Calculated properties

r2SCAN+rVV10 gives TaNbCl$_{2}$F$_{6}$ in C2, monoclinic a ρ of 4.56 g/cm3, a decomposition energy (negative if stable) of 78 meV atom⁻¹ and an E$_{coh}$ per atom of 5.18 eV atom⁻¹.

DFT (r2SCAN) gives Na2CdO2 in Pna21 an E$_{f}$ of -1.33 eV atom⁻¹.

DFT-PBE gives MoBeB$_{2}$ in R$\bar{3}$m, rhombohedral a net magnetization of 0.00 μB/atom.

PET-OMat-S (machine-learned potential) predicts that wurtzite BP has a V/N of 11.8 A^3/atom. As measured, BP (F-43m) has a volume of 11.68 Å³/atom (diffraction).

DFT-PBEsol gives AlSb in F-43m a cell length a of 6.156 angstrom, a ρ of 4.236 g/cm3, an average nearest-neighbor distance of 2.665 angstrom, a min. Sb–1NN distance of 2.665 angstrom and a d$_{max}$ from Sb to its first coordination shell of 2.665 angstrom. Experimentally, it has a = 6.136 Å (sphalerite, 298 K) and a density of 4.26 g/cm³ (cubic, 298 K).

DFT (r2SCAN) gives YScS$_{2}$ in R$\bar{3}$m, rhombohedral a ρ of 4.24 g/cm3, a decomposition energy (negative if stable) of 13 meV atom⁻¹, an E$_{coh}$ per atom of 5.69 eV atom⁻¹ and an electronic density of states at the Fermi level N(E$_{F}$) of 0.49 per eV per atom.

DFT (r2SCAN) predicts that MgNiSi in Cmcm, orthorhombic has a ρ of 4.61 g/cm3, a decomposition energy (negative if stable) of 13 meV atom⁻¹, an E$_{coh}$ per atom of 4.09 eV atom⁻¹ and an electronic density of states at the Fermi level N(E$_{F}$) of 0.19 per eV per atom.

DFT-PBEsol gives zinc-blende CdS in F$\bar{4}$3m, cubic a ρ of 4.835 g/cm3, an average nearest-neighbor distance of 2.526 angstrom, a cell length a of 5.833 angstrom and a mean distance between the sulfur site and the 4 closest atoms of 2.526 angstrom. Measurements on it find a density of 4.835 g/cm³ (sphalerite, 298 K, X-ray density) and a = 5.82 Å (zincblende, synthetic).